* CsMo3Se3 in P63/m: derived from a Pourbaix diagram (r2SCAN, with tabulated energies of ions and oxides) largest thermodynamic driving force for aqueous decomposition at pH 0 over the −0.2 to 0.2 V potential window, normalized per Mo atom 1.01 eV
* Th₃RhAl₅ in P6̄2m: r2SCAN ΔH_f -0.61 eV per atom
* YCu in Pm-3m: PBEsol bulk modulus B_0 77 GPa [lab value: bulk modulus = 70.1 GPa (single crystal, from measured single-crystal elastic constants)]
* CsTe in Pm-3m: PBE maximum on-site magnetic moment 0.85 μB, magnetic polarization J 0.12 T, absolute value of the spin polarization at E_F 85 %, energy of the lowest non-ferromagnetic order relative to the ferromagnetic state 34 meV per magnetic atom
* ordered YSc₀.₅In₀.₅N₂ in R3̄m: PBEsol average electron effective mass 0.39 m0
* LiRaBr₃ in R3̄c: r2SCAN+rVV10 min. optical phonon freq. (Γ point) 4 1/cm, maximum zone-center phonon frequency with LO-TO splitting 304 1/cm, average frequency of the IR-active modes 50 1/cm
* antiperovskite Cr₃GaN, +2% biaxial strain in the (001) plane: LDA calculated bandgap energy 0.00 eV
* AgAu₃ in P3̄m1: PBEsol room-temperature resistivity 2.8 μΩ cm
* corundum-type In2O3 in R-3c, -2.4% biaxial strain in the (0001) plane, other dimensions held: PBE+D3 average electron effective mass 0.18 m0 [lab value: unstrained In2O3 (Ia-3): electron mass = 0.3 m_e (crystalline)]
* HfSnO4 in Cmmm, +1% biaxial strain in the (001) plane: PBE static ε_r 18.4
* shandite-type Ni₃Sn₂S₂ in R3̄m, +0.75% biaxial strain in the (0001) plane: PBEsol near-Fermi-level density of states (DOS, window half-width ≈ 0.2 eV) 0.500 states/eV per atom, E(ε) − E(0) 0.758 meV atom⁻¹, mean in-plane normal stress in the tension-positive convention 1.026 GPa
* TaV₂ Laves phase in Fd3̄m: r2SCAN (remark: without LO-TO splitting) maximum zone-center phonon frequency (no LO-TO splitting) 355 1/cm